Simulation summary

Within r2SCAN+rVV10 with HSE06 band edges, a Te vacancy in InTe (R3m) (at (0, 0, 0.49), Wyckoff 3a) (remark: further charges may be stable) is found to have a no-phonon line energy for hole trapping by the defect in charge state -2 of 0.52 eV, an E_rel (h⁺ capture at q = -2) of 0.21 eV, an average phonon energy for hole capture in charge state -2 of 13 meV, a lower bound on the electron–phonon coupling strength (Huang–Rhys S) for hole capture at defect charge -2 of 16.4, a classical energy barrier for hole capture by multiphonon emission at charge -2 of 0.11 eV and an Eem (radiative h⁺ capture, initial charge -2) of 0.31 eV.
Within r2SCAN, LiCa2C3H (P4/mbm) is found to have a wavenumber of the highest-lying longitudinal polar phonon of 1810 cm-1.
Within r2SCAN, Ba2InOsO6 (Fm-3m) (600 K) is found to have a median mean free path of heat carriers of 7.9 nm, a median vg (heat carriers) of 2.9 km/s and a median heat-carrier lifetime of 3.5 ps.
FrLaS2 (R-3m) was studied in r2SCAN+rVV10, where its effective mass of electrons in the (001) plane equals 0.54 m0 and its effective mass of electrons along the crystallographic c axis equals 0.60 m0.
Ag3CrO4F (P-43m) was studied in r2SCAN, where its largest linear electro-optic coefficient equals 3.73 pm/V, its largest EO figure of merit n³r equals 48.2 pm/V, its largest n³r divided by the dielectric constant along the field equals 4.47 pm/V and its RI equals 2.346.
SrGeSeO6 (P312) (at 300 K) was studied in r2SCAN, where its median speed of heat-carrying phonons along the highest-κ direction equals 2.7 km/s and its median relaxation time of heat-carrying phonons along the highest-κ direction equals 11 ps.
Within r2SCAN, LaY3O6 (C2) is found to have an rms displacement of La along the a axis at 298 K of 0.066 Å, a u_rms(La) along b at 298 K of 0.067 Å, an rms displacement of La along c at 298 K of 0.067 Å, an rms displacement of Y along the a axis at 298 K of 0.066 Å, a u_rms(Y) along b at 298 K of 0.065 Å and an rms displacement of Y along c at 298 K of 0.066 Å.
Within r2SCAN, BaZn2Ga2 (I4/mmm) is found to have an absorption cross section per particle volume (C_abs/V) for a small sphere immersed in water, 400 to 700 nm of 18 μm²/μm³ and an absorption cross section per particle volume (C_abs/V) for a small sphere immersed in water, 700 to 1350 nm of 4.6 μm²/μm³.
orthorhombic GeS (Pnma) was studied in DD-RSH-CAM, where its calculated electronic band gap from the dielectric-dependent range-separated hybrid DD-RSH-CAM equals 1.65 eV. Experiment gives it a band gap of 1.8 eV (300 K).
La9InSn2 (P4/mmm) was studied in r2SCAN, where its La-5d N(EF) per eV per La atom equals 1.22, its La-4f N(EF) per eV per La atom equals 0.13, its In-5s N(EF) per eV per In atom equals 0.013, its In-5p N(EF) per eV per In atom equals 0.30, its Sn-5s N(EF) per eV per Sn atom equals 0.010 and its Sn-5p N(EF) per eV per Sn atom equals 0.21.
Within LDA, Fe3CoPdMn (P3m1) (at 10 GPa) is found to have a D(E) averaged from about 0.2 eV below to about 0.2 eV above EF of 1.477 states/eV per atom, a spin polarization near EF of -9.37 % and a largest atomic spin magnetic moment of 2.726 Bohr magnetons.
N migration by the interstitial mechanism in GeO2 (rutile, charge -1) was studied in CCSD(T) embedded in RPA+ (remark: this method missed its lab check), where its migration barrier in all three dimensions equals 2.19 eV.
Sc5Au4In (P4/mmm) was studied in r2SCAN, where its width of the hyperbolic region equals 0.00 eV and its average interband ε₂ between 800 and 2500 nm equals 20.
Mn3As (Cmcm) was studied in r2SCAN, where its electric field gradient Vzz at As equals -2.19 ×10²¹ V/m², its asymmetry parameter of the electric field gradient at As equals 0.09, its magnitude of CQ(As) equals 16.4 MHz and its frequency of the uppermost As NQR line equals 8.23 MHz.
WReS4 (Pmmn) was studied in rVV10, where its lowest ω_opt(Γ) (< 0 if imaginary) equals 24.02 cm-1.
Within HSE06, AgPdGaO4 (Imma) is found to have a calculated minimum direct band gap of 1.56 eV and a calculated band gap with SOC of 1.24 eV.
Within DD-r2SCANH with spin-orbit coupling, ZnAlRhO4 (Imma) is found to have a calculated energy band gap of 4.01 eV.
Within r2SCAN, KLiZnS2 (I-4m2) is found to have an energy above the convex hull of 0.0 meV atom⁻¹, a cohesive energy of 3.28 eV/atom and a crystal density of 2.84 g cm⁻³.
Cs3SmEr2S6 (C2/m) was studied in r2SCAN+rVV10, where its mean atoms-in-molecules (AIM) basin volume for Cs equals 34.8 Å^3, its mean atoms-in-molecules (AIM) basin volume for Sm equals 17.9 Å^3, its mean atoms-in-molecules (AIM) basin volume for Er equals 15.1 Å^3 and its mean atoms-in-molecules (AIM) basin volume for S equals 31.8 Å^3.
BaPtAsO6 (P312) was studied in r2SCAN, where its electric field gradient Vzz at Ba equals -18.0 ×10²¹ V/m², its asymmetry parameter of the electric field gradient at Ba equals 0.10, its magnitude of CQ(Ba) equals 103 MHz, its frequency of the uppermost Ba NQR line equals 51.4 MHz, its electric field gradient Vzz at As equals 4.93 ×10²¹ V/m² and its asymmetry parameter of the electric field gradient at As equals 0.26.
titanium disilicide (001) (Fddd) grown on orthorhombic antimony selenide (100) was studied in r2SCAN+rVV10 (remark: this method failed a lab check: work of separation), where its ideal work of separation (W_sep) equals 1.07 J m-2.
An Al antisite on the Sn site in Al4SnO7 (Pmn21) (at the allowed chemical potentials that minimize its formation energy) was studied in r2SCAN with HSE06 band edges, where its energy of formation for net charge +1 with the electron chemical potential at the VBM equals 0.31 eV, its energy of formation for net charge 0 with the electron chemical potential at the VBM equals 3.26 eV and its energy of formation for net charge -1 with the electron chemical potential at the VBM equals 7.64 eV.
SrCaMgP2 (Cmc21) was studied in r2SCAN+rVV10, where its electron effective mass along the a axis equals 0.18 m0, its effective mass of electrons along the crystallographic c axis equals 0.76 m0 and its electron mass parallel to the b-axis equals 0.92 m0.
Within rev-vdW-DF2, stishovite (SiO2) (P42/mnm) is found to have a calculated energy band gap of 5.04 eV. As measured, it has an optical gap of 8.75 eV (single crystal, 290 K, optical absorption threshold).
ZnCrN2 (Pna21) was studied in HSE06, where its calculated energy band gap equals 0.51 eV.
Fm-3m Pt(111) on P21/c PrCuS2(001) was studied in r2SCAN+rVV10 (remark: this method failed a lab check: work of separation), where its ideal work of separation (W_sep) equals 1.82 J m-2.
Rb3La2NpTe6 (C2/m) was studied in r2SCAN+rVV10, where its energy above the convex hull equals 1 meV atom⁻¹, its cohesive energy equals 4.21 eV/atom, its crystal density equals 5.33 g cm⁻³ and its formation energy with SOC equals -1.601 eV/atom.
La6AgIn (I4/mmm) was studied in r2SCAN, where its colour parameter L* equals 87, its a* equals -3, its CIE b* equals 4 and its CIELAB chroma C* equals 5.
Within r2SCAN+rVV10, Tl2PbCuCl6 (I4mm) is found to have an atomic volume of 26.9 Å3/atom.
Within r2SCAN, LaMgGe (Pnma) is found to have a NN Mg–Ge separation of 2.77 Å and a NN La–Ge separation of 3.21 Å.
Within r2SCAN, Mo4Fe25 (I-43m) is found to have a fractional change in magnetic moment per fractional change in volume of 0.99 and a B of 158 GPa.
A (21-31) slab of Y3CoNi2Al3 (P-62m) (spin polarization neglected) was studied in PBEsol, where its γ_surf equals 1.59 J m-2.